Computed values

Task: estimate the r2SCAN+rVV10 shifted to the HSE06 gap result for Bi4SnS7 (space group P-3m1).
Answer: static index of refraction (electronic only) 3.74, clamped-ion dielectric permittivity ε(∞) 14.0, refractive index n (λ = 589 nm) 4.50, birefringence in the long-wavelength limit 0.205, birefringence Δn at 589 nm 0.812 and threshold energy for direct absorption of 1 per micrometer 1.44 eV

Task: estimate the r2SCAN+rVV10 result for an ε-Cu15Si4(100)/tetragonal MoO2(001) junction.
Answer: interfacial work of separation 1.98 J/m², minimum atom–atom distance between film and substrate 1.67 Å and work function of Cu15Si4 minus that of MoO2 0.375 eV

Task: estimate the DFT-r2SCAN result for cubic InPuF6 (space group Fm-3m, no. 225).
Answer: calculated band gap 1.2 eV

Q: What does DFT-PBEsol give for a neutral native As interstitial (As_i) in monoclinic Ga4N2PAs (space group Cm, no. 8) (32-atom simulation cell, with respect to the elemental phases) (remark: doubtful: the cell isn't fully relaxed)?
A: The defect formation energy is 2.4 eV.

Task: estimate the DFT-r2SCAN result for rhombohedral CaHf3N4 (0001) (space group R-3m, no. 166).
Answer: specific surface energy 1.7 J/m²

Task: estimate the PBEsol+SOC result for monoclinic VSn2Se6 (space group C2/m, no. 12).
Answer: magnetization M 0.1 Bohr magnetons per atom

Q: What does DFT-r2SCAN give for triclinic Al4B2N2As3P (space group P1, no. 1) (P = 15 GPa)?
A: The median energy of optical excitations is 5.457 eV.

Q: What does r2SCAN+rVV10 give for cubic Ga4BiAs3 (space group P-43m, no. 215)?
A: The 11 component of the elastic stiffness tensor in Voigt notation is 101 GPa, the 12 component of the elastic stiffness tensor in Voigt notation is 45.9 GPa and the 44 component of the elastic stiffness tensor in Voigt notation is 49.8 GPa.

Task: estimate the DFT-HSE06 result for Cl on O's site in Ag2PO3F (space group C2/c) (site 8f at 0.15 0.15 0.11).
Answer: transition level ε(+1/−1) measured from the VBM 2.18 eV and transition level ε(+1/−1) measured down from the CBM 0.49 eV

Task: estimate the DFT-r2SCAN result for hexagonal Zr5CoSb3 (0001) (space group P6_3/mcm, no. 193) (Zr3Sb3 termination above Zr2Co).
Answer: work function Φ 3.9 eV

Task: estimate the DFT-r2SCAN result for rhombohedral Li8NpSe6 (space group R-3, no. 148).
Answer: enthalpy of formation -1.5 eV/atom

Q: What does DFT-HSE06 give for orthorhombic BaBiSe3 (space group P2_12_12_1, no. 19)?
A: The calculated band gap is 1.3 eV.
When BaBiSe3 (P212121) is measured, the band gap is 0.9 eV (orthorhombic BaBiSe3 type, powder, 300 K, diffuse reflectance).

Task: estimate the PBEsol+SOC result for hexagonal YPt2Sn (space group P6_3/mmc, no. 194).
Answer: median phonon energy weighted by contribution to the resistivity at 77 K 11 meV

Q: What does DFT-r2SCAN give for SrMgNi2Si2 (space group P-3m1)?
A: The mean atomic volume is 17 A^3/atom.

Task: estimate the r2SCAN+rVV10 result for rhombohedral K4MnSc3Te8 (space group R-3m, no. 166).
Answer: electric field gradient Vzz at Mn -0.03 ×10²¹ V/m², electric field gradient Vzz at Sc 0.36 ×10²¹ V/m², Sc quadrupolar asymmetry parameter ηQ 0.61, magnitude of the Sc quadrupole coupling constant 1.91 MHz and highest nuclear quadrupole resonance frequency of scandium 0.393 MHz

Task: estimate the DFT-r2SCAN result for Ba2Ag4Ga3Al (space group P-4m2).
Answer: 450 nm reflectance 59 %, 550 nm reflectance 66 %, 633 nm reflectance 70 % and 650 nm reflectance 69 %

Q: What does DFT-r2SCAN give for monoclinic Pb2Ge(SeO3)4 (space group P2_1/c, no. 14)?
A: The enthalpy of formation is -1.1 eV/atom.

Task: estimate the DFT-r2SCAN result for Sr2SnSi (space group Amm2).
Answer: Sr 4d PDOS at EF (states/eV/Sr atom) 0.38, Sn 5s PDOS at EF (states/eV/Sn atom) 0.026, Sn 5p PDOS at EF (states/eV/Sn atom) 0.17 and Si 3p PDOS at EF (states/eV/Si atom) 0.19

Task: estimate the DFT-PBEsol result for Co2BiO6 (space group P-31m).
Answer: magnetization M 0.2 Bohr magnetons per atom

Task: estimate the r2SCAN+rVV10 and r2SCAN result for orthorhombic CuGaTeSe (space group I2_12_12_1, no. 24) (remark: signs depend on the cell's orientation).
Answer: piezoelectric stress coefficient e14 -0.05 C m⁻², piezoelectric stress coefficient e25 -0.07 C m⁻² and piezoelectric stress coefficient e36 -0.08 C m⁻²

Q: What does DFT-r2SCAN give for orthorhombic TiAgIn (space group Cmcm, no. 63)?
A: The modulus of elasticity in shear is 40.6 GPa, the elastic modulus (E) is 107 GPa, the Poisson's ratio (μ) is 0.32, the calculated density is 8.00 g/cm³, the bulk modulus is 98.5 GPa and the universal anisotropy index (5G_V/GR + KV/KR − 6) is 0.55.

Task: estimate the r2SCAN with HSE06 band edges result for Ni replacing Ga (NiGa) in ZB GaAs.
Answer: 0–0 transition energy for electron capture starting from charge state 0 0.97 eV, relaxation energy for electron capture in charge state 0 0.19 eV, average phonon energy for electron capture in charge state 0 21 meV, Huang–Rhys factor S (lower bound, electron capture, q = 0) 9.0, classical ΔEb for nonradiative electron capture at charge 0 0.80 eV and photoluminescence peak energy for radiative recombination of a conduction-band electron with the defect in charge state 0 0.78 eV

Q: What does DFT-r2SCAN give for ZnGa3Al4 (space group Pmna)?
A: The enthalpy of formation is 0.1 eV/atom.

Task: estimate the DFT-r2SCAN result for orthorhombic La2AgGaS5 (space group Cmc2_1, no. 36).
Answer: RMS atomic displacement (Ag, a axis, 298 K) 0.147 Å, u_rms(Ag) along b at 298 K 0.132 Å, r.m.s. amplitude of thermal vibration of Ag along the c-axis at T = 298 K 0.182 Å, RMS atomic displacement (La, a axis, 298 K) 0.077 Å, u_rms(La) along b at 298 K 0.112 Å and r.m.s. amplitude of thermal vibration of La along the c-axis at T = 298 K 0.095 Å